Calculated properties

Within r²SCAN0, GdPd (Cmcm) is found to have a formation energy per atom of -0.92 eV per atom. Experimentally, it has a formation enthalpy of -165 kJ/mol (by direct synthesis calorimetry). Within DFT-PBEsol, TmGaAl (P-6m2) is found to have a formation energy per atom of -0.58 eV per atom. Within r²SCAN+rVV10, sodium tetrahydridoborate (P42/nmc) is found to have a formation energy per atom of -0.39 eV per atom. Experimentally, NaBH4 (cubic, Fm-3m) has a formation enthalpy of -192 kJ/mol. Rb2NiTiS4 (P-1) was studied in r²SCAN+rVV10, where its formation energy per atom equals -1.31 eV per atom. Within DFT-r2SCAN, Cr5Ge (P-3m1) is found to have a formation energy per atom of 0.03 eV per atom. Within DFT-PBEsol, BiGaO2S (P4mm) is found to have a formation energy per atom of -1.30 eV per atom. Within DFT-HSE06, YSc2N3 (Cmcm) is found to have a formation energy per atom of -1.86 eV per atom. Within DFT (LDA), Pb2MgSSe2 (Imm2) (remark: doubtful: it includes the strain energy of another functional's geometry) is found to have a formation energy per atom of -0.76 eV per atom. alpha-trisilicon tetranitride (P31c) was studied in r²SCAN+rVV10, where its formation energy per atom equals -1.34 eV per atom. Measurements on Si3N4 (P31c) find a formation enthalpy of -828.7 kJ/mol (powder, 298.15 K, fluorine combustion calorimetry). La2RhCd4Ge2 (I4/mmm) was studied in DFT-PBEsol, where its formation energy per atom equals -0.41 eV per atom. Al3As2Sb (P63mc) was studied in DFT (LDA), where its formation energy per atom equals -0.35 eV per atom. Within r²SCAN+rVV10, chalcopyrite-type zinc tin antimonide is found to have a formation energy per atom of -0.08 eV per atom. Within DFT-r2SCAN, SrYMgZr2N5 (R3m) is found to have a formation energy per atom of -1.60 eV per atom. Sr3Pd3Zn (C2/m) was studied in DFT-r2SCAN, where its formation energy per atom equals -0.59 eV per atom. Al4AsSe3 (I4/mmm) was studied in DFT-r2SCAN, where its formation energy per atom equals -0.45 eV per atom. Within PET-OMat-S (machine-learned potential), KVBr6 (F-43m) is found to have a formation energy per atom of -1.07 eV per atom.